DFT results

YCoFeO5 (P21/c) was studied in r2SCAN+U, where its conduction-band effective mass equals 16.00 m_0. SrIrPdGa2 (I-4m2) was studied in r2SCAN meta-GGA, where its out-of-plane (c-axis) ρλ product equals 12.66 10⁻¹⁶ Ω m². Within r2SCAN with spin–orbit coupling, electrons as charge carriers in cubic perovskite ZnAgF3 is found to have an absolute Seebeck coefficient S(T = 600 K) at doping level N = 1e+18 cm⁻³ of -478 μV/K, an absolute Seebeck coefficient S(T = 600 K) at doping level N = 1e+19 cm⁻³ of -283 μV/K and an absolute Seebeck coefficient S(T = 600 K) at doping level N = 1e+20 cm⁻³ of -113 μV/K. Within r2SCAN meta-GGA, In5Co4Fe (P4/mmm) (remark: the magnetic order is undecided) is found to have a largest atom-resolved magnetic moment of 2.71 Bohr magnetons, a J_s of 0.00 T, a magnitude of the spin polarisation P at the Fermi energy of 0.00 % and a min(E_non-FM) − E_FM of -15 meV per magnetic atom. The (110) surface of InGaSb2 (I-42d) (ending in Sb over InGa) was studied in r2SCAN+rVV10, where its vertical relaxation of surface antimony (negative towards the centre of the slab) equals 0.28 Å. Interstitial Sn in tetragonal SrSnO3 (I4/mcm) was studied in r2SCAN with HSE06 band edges (remark: further charges may be stable), where its emission FWHM at 300 K for hole capture in charge state +2 equals 0.61 eV. β-MgSO4 was studied in a hybrid's calculation of manganese's light (HSE06 ΔSCF on r2SCAN+U's structure, scaled to measurement), where its photon energy of Mn(II) emission equals 1.781 eV. Cu on In's site in chalcopyrite CuInSe2 (I-42d) (in the growth that favours it most) was studied in r2SCAN with HSE06 band edges, where its defect formation energy ΔH_D,q (q = -2, E_F = E_V) equals 1.67 eV. Within r2SCAN+rVV10, NaB3H8 (Pmmn) is found to have a hole density-of-states effective mass of 4.2 m_0, a hole effective density of states (Nv) at 300 K of 2.2e+20 cm^-3 and a valence-band separation E_v1 − E_v2 of 0.00 eV. Within r2SCAN+rVV10 shifted to the HSE06 gap, C11H13F3O7 (P21) is found to have a static refractive index n(0) of 1.52, an optical dielectric constant of 2.31, an index of refraction at 589 nm of 1.53, a long-wavelength refractive-index anisotropy of 0.084, a birefringence (λ = 589 nm) of 0.088 and a ν_d of 72. In experiments on unstrained MgSe (zinc blende, F-43m), the band gap is 4.05 eV (300 K). Within DFT-LDA, rock salt MgSe (under uniaxial strain of +1.2% in the [001] direction) is found to have a calculated band-gap energy of 1.64 eV. Ag2GeTe3 (Cmc21) was studied in r2SCANh, where its magnetic moment equals 0.00 μ_B/atom. Within r2SCAN+U, Sr3CaMn2O8 (P4mm) is found to have a r.m.s. amplitude of thermal vibration of Sr along the c-axis at T = 298 K of 0.062 Å, a Sr RMS displacement ⊥ c at 298 K of 0.070 Å, a r.m.s. amplitude of thermal vibration of Ca along the c-axis at T = 298 K of 0.070 Å, a Ca RMS displacement ⊥ c at 298 K of 0.099 Å, a r.m.s. amplitude of thermal vibration of Mn along the c-axis at T = 298 K of 0.056 Å and a Mn RMS displacement ⊥ c at 298 K of 0.049 Å. NiLaF5 (C2/c) was studied in r2SCAN+U shifted to the HSE06 gap, where its energy at which direct absorption first reaches 1 per micrometre equals 6.53 eV, its calculated absorption onset relative to the band gap equals 0.16 eV, its energy at which direct absorption first reaches 10 per micrometre equals 7.14 eV, its α at 589 nm (direct transitions only) equals 0.00 per μm and its maximum theoretical PV efficiency for a 0.5-micrometer-thick absorber (direct absorption only) equals 0.0 %. Lu4CGa2 (I4/mmm) was studied in DFT (PBEsol), where its calculated band-gap energy equals 0.00 eV. GaAu4Cu2Sb (R-3m) was studied in r2SCAN meta-GGA, where its distance between the nearest copper and gold atoms equals 2.68 Å, its distance between the nearest gold and gallium atoms equals 2.70 Å and its distance between the nearest gold and antimony atoms equals 2.90 Å.